Computed values

Task: estimate the PBEsol+DMFT result for Bi₄Co₂LaY (space group P4/nmm) (2 + 2 superlattice).
Answer: Sommerfeld constant 53.816 mJ/(mol K²)

Q: What does PBEsol+DMFT give for kotulskite (palladium monotelluride) (PdTe)?
A: The Sommerfeld constant is 2.736 mJ/(mol K²).
When it is measured, the Sommerfeld coefficient is 6.3 mJ/(mol K²) (below 10 K, from the heat capacity, on a polycrystal).

Task: estimate the PBEsol+DMFT result for CLa₂RhZn (space group P4/mmm).
Answer: Sommerfeld constant 8.335 mJ/(mol K²)

Q: What does PBEsol+DMFT give for LaPdPt₄ (space group Cmmm)?
A: The Sommerfeld constant is 9.738 mJ/(mol K²).

Q: What does PBEsol+DMFT give for NbAs (niobium arsenide) (space group I4₁md)?
A: The Sommerfeld constant is 0.350 mJ/(mol K²).
Experiment gives it a Sommerfeld coefficient of 0.09 mJ/(mol K²) (below 7 K, by thermal relaxation calorimetry, on three single crystals together).

Q: What does PBEsol+DMFT give for TiAgAl (space group P63/mmc) (on the lattice of TiPdAl)?
A: The Sommerfeld constant is 8.244 mJ/(mol K²).

Task: estimate the PBEsol+DMFT result for FeO₂ (iron dioxide) (space group P4₂nm) (+0.8% uniaxial strain along [100]).
Answer: Sommerfeld constant 58.44 mJ/(mol K²)

Q: What does PBEsol+DMFT give for BaLaRuO4 (space group I4mm)?
A: The Sommerfeld constant is 27.321 mJ/(mol K²).

Q: What does PBEsol+DMFT give for Ca₂InRh₃ (space group R-3m)?
A: The Sommerfeld constant is 7.938 mJ/(mol K²).

Q: What does PBEsol+DMFT give for the (001) surface of Co2Ni (space group I41/amd) (10.3 Å film)?
A: The Sommerfeld constant is 75.39 mJ/(mol K²).

Q: What does PBEsol+DMFT give for AlO₃Ti (space group R-3)?
A: The Sommerfeld constant is 22.910 mJ/(mol K²).

Q: What does PBEsol+DMFT give for Al₂CoFeIr₂Zr₂ (space group P-4m2) (+0.5% uniaxial strain along [001])?
A: The Sommerfeld constant is 19.472 mJ/(mol K²).

Task: estimate the PBEsol+DMFT result for CoPt₅ (space group P-62m).
Answer: Sommerfeld constant 74.58 mJ/(mol K²)

Task: estimate the PBEsol+DMFT result for Co₅Ni₃Pt₂ (space group Amm2).
Answer: Sommerfeld constant 190.1 mJ/(mol K²)

Task: estimate the PBEsol+DMFT result for FeWS2Se2 (space group C2/m).
Answer: Sommerfeld constant 41.202 mJ/(mol K²)

Task: estimate the PBEsol+DMFT result for Cr3Co (space group Pm-3n) (-0.8% uniaxial strain along [001]).
Answer: Sommerfeld constant 26.296 mJ/(mol K²)

Q: What does PBEsol+DMFT give for Ti2Co4ZnAl (space group P4/mmm)?
A: The Sommerfeld constant is 13.032 mJ/(mol K²).

Task: estimate the PBEsol+DMFT result for MgRh₂Si₂Y (space group C2/m).
Answer: Sommerfeld constant 6.324 mJ/(mol K²)

Q: What does PBEsol+DMFT give for NbPtS3Se (space group Pm)?
A: The Sommerfeld constant is 7.686 mJ/(mol K²).

Task: estimate the PBEsol+DMFT result for PdS₆V₂ (space group C2/m).
Answer: Sommerfeld constant 25.614 mJ/(mol K²)

Q: What does PBEsol+DMFT give for OSn₂Ti₆ (space group P-3m1)?
A: The Sommerfeld constant is 29.502 mJ/(mol K²).

Q: What does PBEsol+DMFT give for the (010) surface of S₄VZr (space group Pc) (6.0 Å film)?
A: The Sommerfeld constant is 97.38 mJ/(mol K²).

Q: What does PBEsol+DMFT give for C₂HfNb (space group P-6m2)?
A: The Sommerfeld constant is 2.720 mJ/(mol K²).

Task: estimate the PBEsol+DMFT result for the (001) surface of Ru5Ir6Co (space group Immm) (5.7 Å film).
Answer: Sommerfeld constant 71.08 mJ/(mol K²)